| Compound | Space group | Method | Remark | Bulk over shear modulus | Longitudinal sound speed [km/s] | Transverse sound speed [km/s] | Mean sound speed [km/s] | Debye temperature [K] | Minimum lattice thermal conductivity [W/(m K)] | measured |
|---|---|---|---|---|---|---|---|---|---|---|
| lammerite (Cu$_3$(AsO$_4$)$_2$) | P2$_1$/c, No. 14 | r2SCAN meta-GGA | - | 2.22 | 5.80 | 3.07 | 3.44 | 454 | 1.3 | - |
| Pr4NS3Cl3 | P63mc | r2SCAN meta-GGA | - | 2.79 | 4.32 | 2.13 | 2.39 | 246 | 0.57 | - |
| Hf$_3$C$_2$S | P6$_3$/mmc, No. 194 | r2SCAN meta-GGA | metallic, and in good metals electrons carry most of the heat | 1.38 | 5.81 | 3.53 | 3.90 | 480 | 1.2 | - |
| TiNbSe | P4/nmm | r2SCAN+rVV10 | metallic, and in good metals electrons carry most of the heat | 1.55 | 4.48 | 2.64 | 2.93 | 329 | 0.78 | - |
| AgCrSe2 | P63/mmc | r2SCAN meta-GGA | - | 3.96 | 3.81 | 1.65 | 1.87 | 196 | 0.49 | AgCrSe2 (R3m): longitudinal speed of sound 3.651 km/s (295 K, ultrasonic pulse-echo), transverse speed of sound 1.783 km/s (295 K, ultrasonic pulse-echo), mean speed of sound 2.003 km/s (295 K, Debye average of pulse-echo speeds of sound), Debye temperature 172 K (polycrystal, from elastic constants, from pulse-echo speeds of sound at room temperature) |
| Ba$_2$ZnSe$_3$ | Pnma, No. 62 | r2SCAN+rVV10 | - | 1.74 | 3.71 | 2.12 | 2.35 | 227 | 0.46 | - |
| ScSi | Cmcm, No. 63 | r2SCAN meta-GGA | metallic, and in good metals electrons carry most of the heat | 1.40 | 7.79 | 4.71 | 5.21 | 590 | 1.4 | - |
| ordered FeGa$_{0.2}$Al$_{0.8}$ | P4/mmm, No. 123 | r2SCAN meta-GGA | metallic, and in good metals electrons carry most of the heat | 1.73 | 6.49 | 3.71 | 4.12 | 524 | 1.4 | - |
| TaNb$_2$O$_6$ | P4$_2$/mnm, No. 136 | r2SCAN meta-GGA | - | 2.30 | 7.31 | 3.83 | 4.29 | 560 | 1.6 | - |
| Ba2MgAgZn2 | Ibam | r2SCAN meta-GGA | metallic, and in good metals electrons carry most of the heat | 2.62 | 2.71 | 1.36 | 1.52 | 146 | 0.31 | - |
| Ho$_2$Fe$_3$Si$_5$ | P4/mnc, No. 128 | r2SCAN meta-GGA | metallic, and in good metals electrons carry most of the heat | 1.28 | 6.21 | 3.84 | 4.23 | 518 | 1.3 | - |
| ScRuSb2 | P4/nmm | r2SCAN meta-GGA | metallic, and in good metals electrons carry most of the heat | 2.16 | 4.40 | 2.35 | 2.63 | 283 | 0.66 | - |
| LaCuZn | Pmma | r2SCAN meta-GGA | metallic, and in good metals electrons carry most of the heat | 3.69 | 3.51 | 1.57 | 1.77 | 189 | 0.48 | - |
| K$_2$(HF)$_4$(HF$_2$)F | P2$_1$/c, No. 14 | r2SCAN meta-GGA | - | 2.21 | 3.89 | 2.06 | 2.31 | 301 | 0.86 | - |
| Y$_2$RuPd$_3$Si$_4$ | P$\bar{4}$m2, No. 115 | r2SCAN meta-GGA | metallic, and in good metals electrons carry most of the heat | 1.94 | 6.02 | 3.33 | 3.71 | 432 | 1.1 | - |
| Pd$_3$Pt$_2$Sb | Cmmm, No. 65 | r2SCAN meta-GGA | metallic, and in good metals electrons carry most of the heat | 4.58 | 4.16 | 1.71 | 1.94 | 230 | 0.67 | - |
| BaGaPO | P3m1, No. 156 | r2SCAN meta-GGA | - | 2.09 | 4.74 | 2.56 | 2.86 | 305 | 0.70 | - |
| InGa$_2$CrS$_6$ | C2/c, No. 15 | r2SCAN meta-GGA | - | 2.02 | 5.61 | 3.06 | 3.42 | 373 | 0.88 | - |
| Rb2PtI6 | Fm-3m | r2SCAN+rVV10 | - | 2.11 | 2.22 | 1.19 | 1.33 | 117 | 0.22 | - |
| Sr$_4$Ti$_3$NbO$_{12}$ | Im$\bar{3}$m, No. 229 | r2SCAN+U | metallic, and in good metals electrons carry most of the heat | 1.64 | 8.02 | 4.65 | 5.17 | 667 | 1.8 | - |
| CaSn(BO$_3$)$_2$ | R$\bar{3}$, No. 148 | r2SCAN meta-GGA | - | 2.01 | 7.18 | 3.93 | 4.38 | 586 | 1.7 | - |
| LaCoGaN | P4/nmm, No. 129 | r2SCAN meta-GGA | metallic, and in good metals electrons carry most of the heat | 2.23 | 5.17 | 2.74 | 3.06 | 361 | 0.93 | - |
| Hf3PdPt2In2Al | Amm2 | r2SCAN meta-GGA | metallic, and in good metals electrons carry most of the heat | 2.14 | 4.40 | 2.36 | 2.63 | 296 | 0.72 | - |
| TlBiCr$_2$O$_8$ | P$\bar{3}$, No. 147 | r2SCAN meta-GGA | - | 1.26 | 2.41 | 1.49 | 1.65 | 190 | 0.45 | - |